Computed values

PBEsol+U run on O9 Sr1 V4 (P4/n) finished: static dielectric constant = 7.6
DFT (r2SCAN) run on Ca5 O6 Sr1 (C2/m) finished: static dielectric constant = 15.4
r2SCAN and r2SCAN+rVV10 run on Au1 Ba1 Ca1 Sb1 (F4̄3m) finished: static dielectric constant = 32.8
DFT (r2SCAN) run on CaAlO(BO3) (Ccc2) finished: static dielectric constant = 6.5
DFT (r2SCAN) run on Ga2 Li2 S2 Se1 Te1 (C2) finished: static dielectric constant = 8.3
DFT (r2SCAN) run on calcium thiocyanate (C2/c) finished: static dielectric constant = 7.5
r2SCAN+rVV10 and HSE06 run on K2CoS2 (Ibam) finished: static dielectric constant = 6.9
DFT (r2SCAN) run on Al1 In3 P4 (P4̄3m) finished: static dielectric constant = 11.7
DFT (r2SCAN) run on Pa3 Rh3 Sb4 (I4̄3d) finished: static dielectric constant = 54.2
DFT (LDA) run on rock-salt calcium oxide (Fm3̄m), at 12 GPa finished: static dielectric constant = 12.5 [measured: CaO (Fm-3m) at ambient pressure: static permittivity = 11.8 (283 K, dielectric measurement at 2 MHz)]
DFT (PBEsol) run on CsNa2TaSe4 (I-42m) finished: static dielectric constant = 8.1
DFT (PBEsol) run on Cs1 Ga2 K1 S4 (I422) finished: static dielectric constant = 10.1
DFT (PBEsol) run on Be3 O2 S1 (Cmc2₁) finished: static dielectric constant = 9.2
DFT (PBEsol) run on Ba2 Cl1 O3 Sc1 (P4/nmm) finished: static dielectric constant = 18.0
r2SCAN+D4 run on Cl1 K1 O2 (Cmcm) finished: static dielectric constant = 6.6
DFT (r2SCAN) run on Sc4Al3N7 (R3m) finished: static dielectric constant = 34.2